Crystal	Symmetry	System	Method	Remark	V/N [Å3/atom]	experiment
HfNbTi2O8	Cm	-	DFT (PBEsol)	-	13.0	-
lead(II) metasilicate (PbSiO3)	Pbcm	-	r2SCAN+rVV10	-	13.3	PbSiO3 (P2/c): volume 14.79 Å³/atom (diffraction)
mercuric nitride (Hg3N2)	R-3m	-	r2SCAN+D4	-	22.0	-
LiEuF3	Pm-3m	-	r2SCAN meta-GGA	-	11.1	-
TiCoCu2	P4mm	-	MACE-MPA-0 (machine-learned potential)	-	12.7	-
NbSiBr8	P-1	NM calculation	r2SCAN+rVV10	-	34.1	-
Ni2Ga	C2/m	-	r2SCAN meta-GGA	-	11.4	-
iridium dioxide (IrO2)	P42/mnm	under 1.5 GPa	DFT (PBEsol)	-	10.5	IrO2 (P42/mnm) at ambient pressure: volume 10.68 Å³/atom (diffraction)
silver(I) chloride (AgCl)	P63mc	-	GFN1-xTB (tight binding)	-	27.7	AgCl (Fm-3m): volume 21.33 Å³/atom (diffraction)
bcc chromium metal	-	-	DFT-LDA	doubtful	10.9	volume 11.99 Å³/atom (diffraction)
Tm2AuSi3	Imm2	-	r2SCAN meta-GGA	-	19.1	-
Sr3I4	P63/mmc	-	r2SCAN+rVV10	-	44.0	-
Cs3As5O9	P31m	-	DFT (PBE)	-	24.2	volume 21.95 Å³/atom (diffraction)
TaRuN	P4/nmm	-	DFT (PBEsol)	-	11.8	-
Sc2AlN3	P-3m1	-	DFT-LDA	-	9.9	-
sodium chromium oxide (NaCrO2)	I41/amd	-	r2SCAN+U+rVV10	-	9.8	-
MoW	Cmmm	-	DFT (PBEsol)	-	15.5	-
Cs3SiS3	C2/m	-	r2SCAN+rVV10	-	33.7	-
CaPdHg2	Fm-3m	-	r2SCAN meta-GGA	-	21.2	-
eta-Ti3N2	R-3m	-	r2SCAN+rVV10	-	11.1	-
AgRh(CO3)2	P63/m	-	r2SCAN meta-GGA	-	11.0	-
sodium hexafluoroantimonate(V) (NaSbF6)	Fm-3m	under 10 GPa	DFT (PBEsol)	-	15.0	NaSbF6 (Fm-3m) at ambient pressure: volume 17.13 Å³/atom (diffraction)
VCoSi	F-43m	-	DFT-LDA	-	12.5	VCoSi (Pnma): volume 12.23 Å³/atom (293 K, diffraction)
BeZnSeTe	P3m1	biaxial ε∥ = +0.75%, (0001) plane	DFT-LDA	-	21.6	-